In experiments on unstrained SnS2 (CdI2 type, P-3m1), the smallest direct gap is 2.88 eV (single crystal, forbidden direct transitions, optical absorption).
Q: What does r²SCAN+D3(BJ) give for 2H-tin disulfide in P-3m1 (biaxial ε_∥ = -2%, (0001) plane)?
A: The theoretical smallest direct gap is 2.269 eV.

Task: estimate the DFT (PBE) result for antifluorite potassium selenide (at 1 GPa).
Answer: theoretical band-gap energy 2.21 eV

Q: What does TPSS give for calcium iodide (CaI2) in Pnnm?
A: The electron band mass is 0.69 m_e.

Task: estimate the DFT (r2SCAN) result for CsCu3Te2 in C2/m.
Answer: volume 25.8 A^3/atom

Q: What does r²SCAN+rVV10 give for lead carbonate (PbCO3) in R3m (gap: HSE06, wavelength: 589, thickness: 500)?
A: The theoretical Kane energy at the minimum direct band gap is 0.00 eV.

Q: What does PET-OMAD-S (machine-learned potential) give for GaAlN2 in P3m1?
A: The orientation-averaged phonon thermal conductivity at room temperature is 166.4 W/mK, the lattice contribution to the thermal conductivity normal to the c axis at room temperature is 190.5 W/mK, the κ_ph ∥ c at room temperature is 118.1 W/mK and the average lattice thermal conductivity of the isotopically pure crystal at room temperature is 179.6 W/mK.

Task: estimate the hybrid DFT (HSE06) result for MgReO3 in R3c.
Answer: theoretical band-gap energy 2.72 eV

Q: What does DFT (r2SCAN) give for La5MgPdSi3 in Imm2?
A: The volume is 26.9 A^3/atom.

Q: What does DFT (PBEsol) give for GeSi13 in R3m (biaxial ε_∥ = +3.6%, (0001) plane)?
A: The unit-cell edge length a is 3.991 Å, the c-axis lattice parameter is 65.04 Å, the crystal density is 2.431 g/cm³, the average distance from each atom to its closest neighbor is 2.363 Å, the min. Ge–1NN distance is 2.407 Å and the maximum distance from Ge to its first-shell neighbors is 2.431 Å.

As measured, the (110) surface of GaAs (F-43m) has a surface electron affinity of 4.07 eV (single crystal, (110) face, photoelectric threshold minus gap).
Task: estimate the MS2 result for a (110)-oriented surface of zinc-blende gallium arsenide (22.4 Å slab).
Answer: surface EA 4.21 eV

Task: estimate the r²SCAN, of the electrons alone, at long wavelengths result for Cs2SrHfO4 in Pc.
Answer: optical refractive index 1.703 and birefringence magnitude 0.008

Experiment gives PbTe (Fm-3m) at ambient pressure a volume of 33.36 Å³/atom (120 K, diffraction).
Task: estimate the DFT (LDA) result for B1 lead telluride (at 2 GPa).
Answer: volume 30.9 A^3/atom